First-principles data

crystal  symmetry  case  theory  computed Eg (direct) [eV]  measured
C7H3AtN4  #4  1.5 GPa  RS-DDH  3.883  -
KNbO3  #38  +1.6% biaxial strain parallel to (010)  DD-r²SCANH  4.994  -
MoO2Br2  Cc  -  rev-vdW-DF2  1.311  -
ScPbIO6  #149  -  HSE  3.559  -
B2AsSb  #115  -  MS2  1.080  -
KRbS  #131  -  evGW0@r²SCAN  4.083  -
ordered Al2Se1.5S1.5  #8  +0.5% [001] uniaxial strain  rVV10  1.689  -
SbBiTeSe2  Cm  -  ωB97X  4.569  SbBiTeSe2 (tetradymite solid solution, R-3m): band gap = 0.3 eV (77 K, scanning tunneling spectroscopy)